Computed values

r²SCAN+U shifted to the HSE06 gap run on ScCrAsO₆ (P4₂nm) finished: computed absorption edge offset above E_g = 0.05 eV, optical absorption edge at 10 μm⁻¹ (direct transitions only) = 2.00 eV, direct optical absorption coefficient α at λ = 589 nm = 16 per μm, limiting efficiency of a 0.5-micrometre-thick solar cell based on the direct absorption spectrum = 28.5 %
r²SCAN+rVV10 run on RbUBr₆ (rubidium hexabromouranate(V)) (R-3) finished: specific heat c_v at 298 K = 0.242 J/g·K
r²SCAN+rVV10 run on C₁₄H₁₈O₁₂S₂Zn (P-1) finished: E(VB) − E(VB−1) = 0.20 eV
DFT-HSE06 run on CuAlBr₄ (copper(I) tetrabromoaluminate) (P-42c), native Cu interstitial finished: E(1−/1+) - E_VBM = 2.82 eV, E_CBM - E(1−/1+) = 1.16 eV
r²SCAN+rVV10 run on trigonal BaMg₂P₂ (10-11) deposited on cubic SrZrO₃ (110), lattice match 2 finished: W_sep = 0.939 J/m², minimum interfacial distance = 1.93 Å, interface dipole potential = -0.359 eV
DFT-HSE06 run on Ca₂Os₂O₇ (C2) finished: computed direct gap E_g^dir = 1.68 eV; vs measured: Ca2Os2O7 (Imma): optical gap 0.24 eV (roughly, a direct gap, at 20 K, by linear extrapolation of optical conductivity, on a polycrystal)
DFT-HSE06 run on orthorhombic ruthenium sesquisilicide, Ga-for-Si substitution, Wyckoff position 8d at (0.13, 0.4, 0.4) finished: E(1−/0) - E_VBM = 0.00 eV, E_CBM - E(1−/0) = 1.09 eV
DFT-HSE06 run on MgSbTe₂I (C2/m) finished: E_form = -0.63 eV atom⁻¹
r²SCAN with HSE06 band edges run on Al₂(CN₂)₃ (R-3c), Mg-for-Al substitution (remark: further charges may be stable) finished: number of unpaired spins in charge state 0 = 1, number of unpaired spins in charge state -1 = 0.00
r²SCAN with HSE06 band edges run on ordered Mg₀.₅Zn₀.₅O (P3m1), native O interstitial (remark: further charges may be stable) finished: E(0/1+) - E_VBM = 0.79 eV, E_CBM - E(0/1+) = 2.75 eV, E(2−/0) - E_VBM = 2.87 eV, E_CBM - E(2−/0) = 0.67 eV
r²SCAN+rVV10 run on BiAuSe₂ (P2/m), (001) surface plane finished: surface energy σ = 0.16 J/m²
r²SCAN + spin-orbit coupling run on SrRhAsO6 (P312) finished: orbital moment of O for c-axis magnetisation = 0.005 μ_B, m_orb(Rh) for M ∥ [1 −1 0] = 0.070 μ_B